First-principles data

r²SCAN gives NbNiRu (Amm2, No. 38) a V/N of 13.9 Å3/atom.

GGA-PBEsol predicts that Co5Pt2PdNi2 (P4/mmm) has a V/N of 11.9 Å3/atom.

r2SCAN+rVV10 predicts that K2CeSbSe4 (P2/m, No. 10) has a V/N of 30.0 Å3/atom.

LDA gives ScRuNiIn (F-43m, No. 216) a V/N of 15.1 Å3/atom.

r²SCAN predicts that BaBi2Ta2O9 (Cmc21, No. 36) has a V/N of 14.3 Å3/atom. In experiments on BaBi2Ta2O9 (I4/mmm), the volume is 14.09 Å³/atom (diffraction).

r2SCAN+rVV10 predicts that Ba2Pd5Bi3 (Ibam) has a V/N of 24.7 Å3/atom.

PET-OMat-S (machine-learned potential) predicts that NbRh2 (Cmmm, No. 65) has a V/N of 15.3 Å3/atom.

r²SCAN gives KCuTeS3 (Cmcm, No. 63) a V/N of 23.0 Å3/atom.

PBE0 gives MgBeTe2 (I-42d, No. 122) a V/N of 27.5 Å3/atom.

rVV10 predicts that NbOFBr2 (C2, No. 5) has a V/N of 23.2 Å3/atom.

r²SCAN predicts that HfTi2Ga (Cmcm, No. 63) has a V/N of 18.0 Å3/atom.

r²SCAN gives BaNi9Al10 (P3m1, No. 156) a V/N of 14.2 Å3/atom.

HSE06 predicts that CrRu2Si (R-3m, No. 166) has a V/N of 12.6 Å3/atom.

r²SCAN predicts that NaLa2GaS5 (Cmc21) has a V/N of 22.6 Å3/atom.

r2SCAN+rVV10 predicts that a random mixed crystal of V2O4.625Te0.375 (Pmmn, No. 59) (remark: The cell didn't keep the structure that is given, since its atoms moved up to 1.3 Å from their sites, so its values are those of a distorted form) has a V/N of 13.8 Å3/atom.

r²SCAN predicts that Nb2Fe3Co (P63/mmc, No. 194) has a V/N of 13.6 Å3/atom.

r²SCAN gives Hf2CuZn6 (P-3m1) a V/N of 15.4 Å3/atom.

GGA-PBEsol predicts that CsCdBiBr6 (P312, No. 149) has a V/N of 40.5 Å3/atom.

r2SCAN+rVV10 gives Bi2Sn5S8 (P-3m1, No. 164) a V/N of 24.8 Å3/atom.

GGA-PBEsol gives Li2In2SiS6 (Cc, No. 9) a V/N of 21.6 Å3/atom. Experimentally, it has a volume of 21.87 Å³/atom (296 K, diffraction).

r²SCAN gives TaCoSi (P42/mmc) a V/N of 15.1 Å3/atom.

r²SCAN gives ordered InP0.8As0.2 (I-4, No. 82) a V/N of 26.3 Å3/atom.

r2SCAN+rVV10 gives MgCrO4·5H2O (P-1, No. 2) a V/N of 8.8 Å3/atom. Experiment gives it a volume of 9.14 Å³/atom (296 K, diffraction).

r²SCAN gives Mg2ScSn (P4/mmm) a V/N of 21.7 Å3/atom.